Calculated properties

| Compound | Space group | System | Method | Remark | Result | measured |
|---|---|---|---|---|---|---|
| TlBaNpS4 | I4mm | - | r²SCAN+rVV10 shifted to the HSE06 gap | - | index of refraction at 589 nm for light polarized perpendicular to the c-axis 2.92; refractive index n_c at 589 nm 3.15 | - |
| Mg7CuO8 | R-3m | - | DFT (LDA) | - | magnetization M 0.06 Bohr magnetons per atom | - |
| PaNpVO6 | P-31c | - | DFT-HSE06 | - | calculated energy gap 2.22 eV | - |
| Nb2SnC MAX phase | P63/mmc | - | DFT-r2SCAN | - | formation energy per atom -0.49 eV atom⁻¹ | - |
| Mn2FePtPd8 | Cm | - | DFT-PBEsol | - | DOS near E_F (about ±0.4 eV) 0.883 states/eV per atom; spin polarization near the Fermi level 5.00 %; highest spin magnetic moment among all atomic sites 3.892 Bohr magnetons | - |
| Sr4CaF10 | I4/m | electrons | r²SCAN with spin–orbit coupling | - | S at carrier concentration 1e+18 cm⁻³ and T = 300 K -413 μV K⁻¹; S at carrier concentration 1e+19 cm⁻³ and T = 300 K -222 μV K⁻¹; S at carrier concentration 1e+20 cm⁻³ and T = 300 K -73 μV K⁻¹ | - |
| LaMgPt | P2_1/m | - | DFT-r2SCAN | - | density of states at the Fermi energy including spin-orbit interaction 0.66 per eV per atom; cohesive energy with SOC 4.51 eV atom⁻¹ | - |
| CaCu2ZnSi | Imm2 | - | DFT-r2SCAN | - | 44 component of the elastic stiffness tensor in Voigt notation 35.9 GPa; 55 component of the elastic stiffness tensor in Voigt notation 30.2 GPa; 66 component of the elastic stiffness tensor in Voigt notation 22.0 GPa | - |
| Sr2GaGeP | P2_1/m | - | r²SCAN with spin–orbit coupling | The undoped crystal's own electrons and holes change the coefficient by 10 μV/K or more up to 10¹⁸ per cm³ at 300 K, up to 10¹⁹ at 600 K and up to 10²⁰ at 900 K, and the second set's often at heavier doping and lower temperature too. Those values hang on the gap, and on giving electrons and holes the same relaxation time. r2SCAN usually makes a gap too narrow. HSE06 gives these bands a gap of 0.39 eV | thermoelectric power of the undoped crystal at 300 K with density-of-states scattering 259 μV K⁻¹; thermoelectric power of the undoped crystal at 600 K with density-of-states scattering 158 μV K⁻¹; thermoelectric power of the undoped crystal at 900 K with density-of-states scattering 120 μV K⁻¹ | - |
| KIO2Cl2 | Cmcm | - | r²SCAN+rVV10 | - | modulus of the iodine nuclear quadrupole coupling e²Qq/h 893 MHz; maximum iodine nuclear quadrupole resonance (NQR) frequency 258 MHz; Cl-site V_zz 18.7 ×10²¹ V/m²; Cl-site field-gradient asymmetry parameter 0.03; modulus of the chlorine nuclear quadrupole coupling e²Qq/h 36.9 MHz; maximum chlorine nuclear quadrupole resonance (NQR) frequency 18.5 MHz | - |
| ZrTiO4 | P21212 | - | DFT-r2SCAN | - | ε_inf 5.65; ionic part of the relative permittivity 67.3; refractive index n 2.38; optical birefringence 0.141; below-bandgap Fresnel reflectance 0.166; electronic polarizability α_e 9.90 Å³ per formula unit | ZrTiO4 (Pbcn): refractive index = 2.2 (film, at 500 nm) |
| scheelite-type zirconium germanate | - | Va_Ge defect, at the allowed chemical potentials that minimize its formation energy | r²SCAN with HSE06 band edges | - | formation energy at the VBM for charge state -4 15.65 eV | - |
| glassy Si0.63Al0.37O0.965N0.567 | - | - | r²SCAN+rVV10 | a learned potential made the glass; this method failed its lab check; its conductivities tend to be low | Allen-Feldman thermal conductivity at 300 K 1.23 W m⁻¹ K⁻¹; thermal diffusivity a (T = 300 K) 0.570 mm²/s | - |
| Rb2NaVOF5 | I4mm | - | r²SCAN+U | - | electron eff. mass (ab plane) 17 m0; effective mass of electrons along the crystallographic c axis 19 m0 | - |
| KCuZnTe2 | I-4m2 | - | DD-r²SCANH with spin-orbit coupling | - | calculated energy gap 2.08 eV | - |
| Y3Pd2Sn3 | P-62m | - | DFT-r2SCAN | - | plasma frequency ω_p 4.16 eV; root-mean-square Fermi velocity 5.76 ×10⁵ m/s; electrical resistivity times electron MFP 17.1 ×10⁻¹⁶ Ω m²; minimum plasma frequency 3.23 eV; largest intraband plasma frequency 5.58 eV; ρλ along the most favorable axis 10.5 ×10⁻¹⁶ Ω m² | - |
| Mg2Al2S3Te2 | P-3m1 | -2.4% biaxial strain in (0001), no Poisson relaxation | mTASK | - | calculated minimum direct band gap 4.529 eV | - |
| Cu2V2O7 | C2/m | - | r²SCAN+U | - | mean atomic volume 13.1 Å^3/atom | Cu2V2O7 (Fdd2): volume = 12.67 Å³/atom (diffraction) |
| Ni2Cu2Zn7 | Imm2 | - | DFT-r2SCAN | - | unscreened Drude plasma frequency ħω_p 6.31 eV; lowest of the three principal unscreened plasma energies 5.34 eV; lowest plasmon excitation energy 13.27 eV; localized surface plasmon resonance quality factor −ε_1/ε_2 at 633 nm 0.68; solar absorptance α_s (opaque) 30 %; luminous transmittance of a 10 nm thick film 26 % | - |
| tetragonal strontium chromite | - | - | r²SCAN+U | - | reflectance dip wavelength 640 nm; minimum reflectance of the dip 15 % | - |
| K2Sn2Se5 | C2/c | - | r²SCAN+rVV10 | - | rms atomic displacement of potassium per Cartesian direction at 0 K 0.070 Å; rms atomic displacement of tin per Cartesian direction at 0 K 0.041 Å; rms atomic displacement of selenium per Cartesian direction at 0 K 0.049 Å | - |
| BaScF5 | Immm | - | DFT-r2SCAN | - | bulk/shear modulus ratio 3.12; P-wave velocity V_P 5.00 km s⁻¹; transverse wave speed c_T 2.37 km s⁻¹; v_m 2.66 km s⁻¹; θ_D 295 K; lower limit of lattice thermal conductivity 0.75 W m⁻¹ K⁻¹ | - |
| ScMg3AlO6 | R3m | - | MACE-MPA-0 (machine-learned potential) | - | incompressibility 145 GPa | - |
| I-copper tungsten sulfide | I-42m | F_S defect, at the allowed chemical potentials that minimize its formation energy | r²SCAN+rVV10 with HSE06 band edges | - | formation energy at the VBM for charge state +1 0.82 eV; formation energy at the VBM for charge state 0 2.12 eV; formation energy at the VBM for charge state -1 4.29 eV | - |